{"formula": "Ba₇In₂Se₆F₈", "sg": "C2/m, no. 12", "measured": "volume = 23.82 Å³/atom (153 K, diffraction)", "xc": "r²SCAN", "volume [Å³/atom]": 24.3}
{"formula": "In₆WO₁₂", "sg": "R3̄, no. 148", "xc": "r²SCAN", "electronic permittivity by r2SCAN": 4.81}
{"formula": "Li6Gd2UN6", "sg": "P-31m", "xc": "r²SCAN", "energy above hull [meV/atom]": 0.0, "cohesive energy [eV/atom]": 4.63, "density [g/cm³]": 6.50, "formation energy with spin-orbit coupling [eV/atom]": -1.200}
{"formula": "BiTaO4", "sg": "Pnna", "case": "Ta vacancy", "xc": "r²SCAN with HSE06 band edges", "unpaired electrons (charge +2)": 1, "unpaired electrons (charge +1)": 0.00, "unpaired electrons (charge 0)": 1, "unpaired electrons (charge -2)": 1, "unpaired electrons (charge -3)": 0.00}
{"formula": "Sc3Zn2In4", "sg": "C2/m", "xc": "r²SCAN", "volume [Å³/atom]": 20.8}
{"formula": "PdSe₂O₅", "sg": "C2/c, no. 15", "case": "Cl at the O position (Cl_O), Wyckoff site 8f, x = 0.13, y = 0.23, z = 0.13, chemical potentials fixed by the decomposition phases", "xc": "r²SCAN+rVV10 with HSE06 band edges", "formation energy with Fermi level at valence band top (charge +1) [eV]": 0.49, "formation energy with Fermi level at valence band top (charge 0) [eV]": 2.25, "formation energy with Fermi level at valence band top (charge -1) [eV]": 4.53}
{"formula": "monoclinic HfO₂", "sg": "P2₁/c, no. 14", "case": "Ca–Ta defect pair (Ca_Hf–Ta_Hf)", "xc": "HSE06", "binding energy (positive if they attract) (Ca_Hf(-2) + Ta_Hf(+1) → Ca_Hf–Ta_Hf(-1)) [eV]": 0.61, "binding energy (positive if they attract) (Ca_Hf(-2) + Ta_Hf(0) → Ca_Hf–Ta_Hf(-2)) [eV]": 0.15, "binding energy (positive if they attract) (Ca_Hf(-2) + Ta_Hf(-1) → Ca_Hf–Ta_Hf(-3)) [eV]": -0.31}
{"formula": "La2ZnRhO6", "sg": "P21/c", "case": "neutral Zn vacancy, Zn-rich", "xc": "r²SCAN", "unrelaxed formation energy [eV]": 4.67, "change of net moment [μB]": 2}
{"formula": "HgZn₄S₃Se₂(100)", "sg": "Imm2, no. 44", "case": "slab thickness = 5.9 Å", "xc": "LDA", "surface ionization energy [eV]": 5.68}
{"formula": "Sr₂TiTaO₆", "sg": "P1̄, no. 2", "xc": "r²SCAN+U shifted to the HSE06 gap", "refractive index at long wavelengths": 2.18, "electronic permittivity": 4.77, "refractive index at 589 nm": 2.32, "birefringence at long wavelengths": 0.113, "birefringence at 589 nm": 0.224, "onset of direct absorption at 1 per μm [eV]": 1.81}
{"formula": "Y₂MnFeO₆", "sg": "P2₁/c, no. 14", "xc": "r²SCAN+U", "remark": "without scattering by spins", "lattice thermal conductivity along a at 300 K by the Boltzmann equation in r2SCAN+U [W/(m K)]": 4.31, "lattice thermal conductivity along b at 300 K by the Boltzmann equation in r2SCAN+U [W/(m K)]": 3.55, "lattice thermal conductivity along c at 300 K by the Boltzmann equation in r2SCAN+U [W/(m K)]": 5.14, "lattice thermal conductivity in its best direction at 300 K by the Boltzmann equation in r2SCAN+U [W/(m K)]": 5.24, "mean lattice thermal conductivity with one isotope of each element at 300 K by the Boltzmann equation in r2SCAN+U [W/(m K)]": 4.34}
{"formula": "LaZn₂Al₃", "sg": "C2/m, no. 12", "xc": "r²SCAN", "interband ε2 (3 eV)": 18, "interband ε2 (5 eV)": 5.6}